Simulation summary

monoclinic Al2Se3 in Cc, No. 9 / G0W0@r²SCAN / lowest direct r2SCAN+G0W0 bandgap 3.59 eV / smallest vertical gap minus band gap by single-shot GW on r2SCAN orbitals 0.00 eV [lab value: band gap = 3.1 eV (α, monoclinic)]
3R-S2Ta, atomically thin sheet, 1 ML / DFT-LDA / cleavage energy 0.3 J m-2
tetragonal Ga2Hf3 in P4/mbm, No. 127 / r2SCAN meta-GGA / average volume per atom 19 A^3/atom
LuSc3(BO3)4 in R32 / DFT (PBE) / density 4.21 g cm⁻³ / energy relative to competing phases 60 meV atom⁻¹ / atomization energy per atom 6.91 eV atom⁻¹
Li2IrN in P-3m1 / r2SCAN meta-GGA / density 7.02 g cm⁻³ / energy relative to competing phases 2 meV atom⁻¹ / atomization energy per atom 4.11 eV atom⁻¹ / DOS at the Fermi level 0.18 per eV per atom
NaCuZrSe3 in Pnma / r2SCAN meta-GGA / computed direct band gap 0.50 eV [lab value: band gap = 1.0 eV (powder, diffuse reflectance)]
triclinic CCaO3 in P-1, No. 2 / r2SCAN meta-GGA / average volume per atom 12 A^3/atom [lab value: volume = 11.35 Å³/atom (293 K, diffraction)]
Ag2ZnI4 in Fd-3m / r2SCAN meta-GGA / density 5.75 g cm⁻³ / energy relative to competing phases 52 meV atom⁻¹ / atomization energy per atom 2.18 eV atom⁻¹
HgHfCl6 in R-3 / a fit to the RPA's screening (on r²SCAN's bands) / inverse screening radius 1.27 Å⁻¹
ThRhPtGaSi in Cmme, no spin / r2SCAN meta-GGA / density 11.44 g cm⁻³ / atomization energy per atom 5.93 eV atom⁻¹ / DOS at the Fermi level 0.548 per eV per atom
hexagonal Fe6Ge6Mn in P6/mmm, No. 191 / DFT (PBE) / density 7.88 g cm⁻³ / energy relative to competing phases 28 meV atom⁻¹ / atomization energy per atom 4.39 eV atom⁻¹ / DOS at the Fermi level 0.70 per eV per atom
cubic PdSbY(100) in F-43m, No. 216 / r²SCAN+rVV10 / E_surf 1.3 J m-2